Calculated properties

[r²SCAN+U] LiCoSbO4 [P31m]: enthalpy of formation = -1.59 eV atom⁻¹
[r²SCAN with spin-orbit coupling] LiCaBi [Pnma]: r2SCAN spin splitting at the conduction band minimum = 0.000 meV, r2SCAN spin splitting at the valence band maximum = 0.000 meV, coefficient of the k-linear term in the conduction-band-edge spin splitting calculated with r2SCAN = 0.00 eV Å, linear spin-splitting coefficient at the valence band maximum (r2SCAN) = 0.00 eV Å
[r²SCAN+rVV10] CuHg2AsSe4 [Cmc21]: density ρ = 7.08 g/cc, ΔE vs. competing phases = 22 meV/atom, cohesive energy = 2.62 eV atom⁻¹
[r2SCAN] ScRu2Si2 [Pbcm]: volume per atom = 14.6 Å³ per atom
[r²SCAN+rVV10] defect chalcopyrite CdGa2Te4: conduction-band effective mass = 0.36 m_e
[HSE06] cubic RbGeBr3: calculated E_g = 0.89 eV; vs experimental value: RbGeBr3 (perovskite): band gap 2.74 eV
[r²SCAN+D4] As2Te2S [R-3m]: static dielectric constant = 225.7
[r2SCAN] Zr3AlC2 MAX phase: shear modulus of elasticity = 113 GPa, Young's modulus E = 272 GPa
[r²SCAN+rVV10] KMgBO3 [C2/m]: density ρ = 2.35 g/cc, ΔE vs. competing phases = 72 meV/atom, cohesive energy = 5.53 eV atom⁻¹; vs experimental value: KMgBO3 (P213): density 2.543 g/cm³ (powder, X-ray density, X-ray diffraction)
[r²SCAN+D4] Y2CI2 [P-3m1]: enthalpy of formation = -1.20 eV atom⁻¹
[r²SCAN+rVV10] YAu2ScO4 [P2/m]: total magnetic moment per atom = 0.00 μB per atom
[time-dependent LDA] IrBe2B2 [P4/nmm]: energy of the dominant peak in the electron energy-loss spectrum from time-dependent DFT = 23.2 eV
[r²SCAN+rVV10] TaTi2Se6 [C2/m], sheet, 2 layers: cleavage energy E_cl = 0.37 J m-2
[r2SCAN] CaMnCo3B4 [P-1]: density ρ = 5.65 g/cc, ΔE vs. competing phases = 17 meV/atom, cohesive energy = 5.24 eV atom⁻¹, total DOS at the Fermi energy = 0.25 per eV per atom
[PBEsol] Al3BN2P2 [P-4m2], +0.8% [001] uniaxial strain: c33 = 216.3 GPa, c44 = 121.1 GPa, elastic strain energy = 0.344 meV/atom, uniaxial stress (+ tensile, − compressive) = 1.111 GPa, Poisson's ratio (Hill) = 0.243, longitudinal acoustic velocity (polycrystalline average) = 9.682 km s⁻¹
[r2SCAN] Sr2Pt2In [C2/c]: volume per atom = 25.2 Å³ per atom; vs experimental value: volume 24.86 Å³/atom (diffraction)
[HSEsol] K2TeS3 [Cc]: calculated minimum direct energy gap = 3.44 eV, density ρ = 2.73 g/cc, ΔE vs. competing phases = 13 meV/atom
[r²SCAN+rVV10 with independent particles and HSE06's gap, at long wavelengths] In2ZrOF4 [Pnma]: long-wavelength birefringence in the independent-particle approximation = 0.233, index of refraction n(λ → ∞) at the independent-particle level = 2.03
[PBEsol+DMFT at 600 K with a fixed double counting] CoThTe3 [Cmcm], double counting: fixed, kelvin: 600: share of the density of states projected onto magnetic ions at the poorer gap edge in dynamical mean-field theory (0 if there is no gap or a wide band sets it) = 0.0 %
[r²SCAN+rVV10] Mg2MnAs2 [P-3m1]: total magnetic moment per atom = 0.00 μB per atom
[HSE03] KLaHfTiO6 [F-43m], at 6 GPa: calculated E_g (direct) = 3.663 eV
[r2SCAN] B11 TiAg, biaxially strained by +3% in the (001) plane: electronic density of states near the Fermi level (within about 0.2 eV) = 0.409 states/eV per atom, ħω_p (directional average) = 4.029 eV, free-carrier plasma energy in the ab plane = 4.554 eV, intraband plasma frequency ω_p (E ∥ c) = 2.688 eV, orientation-averaged ρλ product = 21.55 10⁻¹⁶ Ω m², (ρλ)_ab = 17.38 10⁻¹⁶ Ω m²
[a learned potential, quasi-harmonic to first order, on a structure that the potential relaxed and DFT didn't] Zr5CoPb3 [P63/mcm]: coefficient of linear thermal expansion parallel to c at room temperature (machine learning force field) = 17.6 10⁻⁶/K
[r²SCAN+D4] BHF2 [P41212]: enthalpy of formation = -1.97 eV atom⁻¹